Simulation summary

Al2Sn intermetallic [Fm-3m]; MACE-MPA-0 (machine-learned potential); cell volume per atom 24 Å3/atom
α-PdCl2; r2SCAN+rVV10; cell volume per atom 22 Å3/atom; vs lab value: volume = 23.33 Å³/atom (diffraction)
tin iodide (SnI2) [P-3m1]; optB86b-vdW; cell volume per atom 41 Å3/atom
lutetium oxide (Lu2O3) [R-3c]; HSE06; cell volume per atom 14 Å3/atom; vs lab value: Lu2O3 (I213): volume = 14.02 Å³/atom (diffraction)
YFeSi [P4/nmm]; PBEsol; cell volume per atom 17 Å3/atom
hafnium zirconium carbide (HfZrC2) [P4/mmm], 1 + 1 superlattice; PBEsol; cell volume per atom 12 Å3/atom
Co [I4/mmm]; EAM (force field) (remark: doubtful: it relaxed to a cell whose proportions differ from the given one's by over 8%); cell volume per atom 11 Å3/atom; vs lab value: Co (Fm-3m): volume = 11.13 Å³/atom (diffraction)
B2AsBi [P-4m2]; PET-OMat-S (machine-learned potential); cell volume per atom 17 Å3/atom
tantalum vanadium molybdenum carbide (TaVMoC2) [R3m]; PBE; cell volume per atom 12 Å3/atom
potassium sulfide (K2S) [Fm-3m]; LDA; cell volume per atom 31 Å3/atom; vs lab value: volume = 33.65 Å³/atom (diffraction)
fcc Ca, at 0.5 GPa; PET-MAD-S 1.6 (machine-learned potential); cell volume per atom 42 Å3/atom; vs lab value: Ca (Fm-3m) at ambient pressure: volume = 43.34 Å³/atom (diffraction)
c-BAs, -1.2% biaxial strain in the (001) plane; PET-OMat-S (machine-learned potential); cell volume per atom 14 Å3/atom; vs lab value: unstrained BAs (F-43m): volume = 13.63 Å³/atom (diffraction)
nickel palladium arsenide (NiPd8As) [C2/m]; PBE; cell volume per atom 15 Å3/atom
indium aluminum oxide (InAlO3) [P63/mmc]; r2SCAN+rVV10; cell volume per atom 11 Å3/atom
LaAlSi [P-6m2]; PBE; cell volume per atom 23 Å3/atom
MoRu2 intermetallic [I4/mmm]; PBE; cell volume per atom 15 Å3/atom